DFT results

[PBEsol+DMFT] NbPt3 (space group I4/mmm), -1.2% biaxial strain in the (001) plane: Sommerfeld coefficient γ = 5.388 mJ/(mol K²)
[PBEsol+DMFT] Lu3NiAl3Ge2 (space group P-62m): Sommerfeld coefficient γ = 8.433 mJ/(mol K²)
[PBEsol+DMFT] Co₂Cu₃In₅ (space group P3m1, No. 156), at 8 GPa: Sommerfeld coefficient γ = 38.06 mJ/(mol K²)
[PBEsol+DMFT] NiSe₂ (space group P3̄m1, No. 164): Sommerfeld coefficient γ = 3.462 mJ/(mol K²) [experiment: NiSe2 (Pa-3): Sommerfeld coefficient = 8.49 mJ/(mol K²) (by heat capacity)]
[PBEsol+DMFT] Rh₃Ti₅ (space group P4/mmm, No. 123): Sommerfeld coefficient γ = 17.288 mJ/(mol K²)
[PBEsol+DMFT] InRh₃ (space group Pm3̄m, No. 221), on the lattice of Pt3In: Sommerfeld coefficient γ = 15.180 mJ/(mol K²)
[PBEsol+DMFT] Co₃Ir₃MoTi (space group P4̄m2, No. 115): Sommerfeld coefficient γ = 15.328 mJ/(mol K²)
[PBEsol+DMFT] AuCoS₂ (space group P2/c, No. 13): Sommerfeld coefficient γ = 0.576 mJ/(mol K²)